Ca3GaN3 (space group Cmcm) | DFT (r2SCAN) | electron effective mass along [100]: 0.21 m₀ | me* along b: 0.27 m₀ | electron effective mass along [001]: 0.42 m₀
Zr4InSiC2 (space group P-6m2) | DFT (r2SCAN) | principal component of the electric field gradient at the carbon site: 0.15 ×10²¹ V/m² | C quadrupolar asymmetry parameter ηQ: 0.00
AuIn2AsS2 (space group I-4m2) | mBEEF | calculated electronic band gap: 0.00 eV
TbPtSb (space group F-43m) | DFT (r2SCAN) | avg. on-site spring constant k of Tb: 160 N/m | avg. on-site spring constant k of Pt: 106 N/m | avg. on-site spring constant k of Sb: 131 N/m
In3GaO6 (space group R3), (0001) surface | r²SCAN+rVV10 | surface energy per unit area: 1.50 J/m^2
CsAuTe (space group Pmma) | r²SCAN+rVV10 shifted to the HSE06 gap | calculated absorption edge offset above Eg: 0.51 eV | direct optical absorption onset E_onset at 10 μm⁻¹: 2.67 eV | optical absorption coefficient for vertical transitions at a wavelength of 589 nm: 0.076 per μm | η_max of an ideal 0.5 μm thick solar cell (direct transitions only): 13.1 %
Mg3ZnIn2 (space group Ibam) | DFT (r2SCAN) | absolute value of eQV_zz/h at the indium nucleus: 131 MHz | highest zero-field quadrupole resonance frequency of the In nuclei: 21.8 MHz
Rh7Sn (space group Fm-3m) | DFT (r2SCAN) | bare Drude plasma energy: 6.74 eV | plasmonic figure of merit −ε′/ε″ at 633 nm: 1.1 | solar absorptance αs (opaque): 22 % | luminous transmittance T_lum for a 10 nm thin film: 17 % | mean imaginary part of the interband dielectric function from 800 to 2500 nm: 61
AgCuRe2O8 (space group C2/m) | r²SCAN+rVV10 | formation energy from the elements: -1.35 eV atom⁻¹
LuNiBC (space group P4/nmm) | DFT (r2SCAN) | electron occupation of the 2p subshell per carbon atom: 3.3 | band center ε_2p − EF of occupied C states: -3.13 eV
Ba3Sn2As4 (space group C2/c) | r²SCAN+rVV10 | E_hull: 22 meV/atom | cohesive energy (E_coh): 3.87 eV atom⁻¹ | density ρ: 5.24 g cm⁻³ | formation energy E_f calculated with spin–orbit coupling (SOC): -1.000 eV atom⁻¹
Sr2SiTe2S2 (space group P2_1/m) | r²SCAN+rVV10 | C46: -1.3 GPa
SrAl4O7 (space group Pmn2_1), holes | r²SCAN+SOC (remark: The holes are so heavy that they may hop rather than move in bands, which the calculation assumes) | Seebeck coefficient (1e+18 cm⁻³ doping, 300 K): 741 μV K⁻¹ | Seebeck coefficient (1e+19 cm⁻³ doping, 300 K): 542 μV K⁻¹ | Seebeck coefficient (1e+20 cm⁻³ doping, 300 K): 344 μV K⁻¹ | Seebeck coefficient (1e+21 cm⁻³ doping, 300 K): 152 μV K⁻¹
InGaB2N4 (space group I-42m) | DFT-PBEsol (remark: without LO-TO splitting) | maximum zone-center phonon frequency (no LO-TO splitting): 896 cm⁻¹
NbNi3 (space group Pm-3n) | DFT (r2SCAN) | mean atomic volume: 12.3 Å³ per atom; vs experiment: NbNi3 (Pmmn): volume 12.44 Å³/atom (diffraction)
HfZr2GeO8 (space group I4/mmm) | evGW0@r²SCAN | calculated electronic band gap: 0.92 eV
Gd2RuB6 (space group Pbam) | DFT (r2SCAN) | principal component of the electric field gradient at the ruthenium site: -2.88 ×10²¹ V/m² | Ru quadrupolar asymmetry parameter ηQ: 0.37 | absolute value of eQV_zz/h at the ruthenium nucleus: 32.0 MHz | highest zero-field quadrupole resonance frequency of the Ru nuclei: 9.36 MHz
rock-salt CaS, Li_i | r²SCAN with HSE06 band edges | (1+/0) donor level above the valence band: 3.37 eV | (1+/0) donor level below the conduction band: 0.05 eV
Ti2MoAl3 (space group Cmmm) | DFT (r2SCAN) | real permittivity ε′ at 633 nm: 0.08 | dielectric loss factor ε″ at 633 nm wavelength: 21
MgB2C2 (space group Pnnm) | DFT (r2SCAN) | conduction-band effective mass: 0.63 m₀
Na2H11PO8 (space group Pmn2_1), +3% uniaxial strain along [100], other dimensions held | rVV10 | lowest zone-center optical phonon frequency (negative if imaginary): 57.18 cm⁻¹
Zr4InB2Se (space group P-6m2) | r²SCAN+rVV10 | calculated electronic band gap: 0.00 eV
Na2YPaS4 (space group P2/m) | DFT (r2SCAN) | plasma energy: 0.48 eV | √⟨v_F²⟩: 1.11 ×10⁵ m/s | interconnect figure of merit ρλ: 281 ×10⁻¹⁶ Ω m² | lowest free-carrier plasma energy: 0.23 eV | highest plasma frequency ωp in any direction: 0.58 eV | resistivity scaling figure of merit ρλ for the best axis: 186 ×10⁻¹⁶ Ω m²
Li2Pt(IO3)6 (space group P3), Li vacancy, site 1b at 1/3 2/3 0.45, in equilibrium with the phases into which the crystal would decompose | r²SCAN with HSE06 band edges (remark: further charges may be stable) | midgap formation energy: 0.56 eV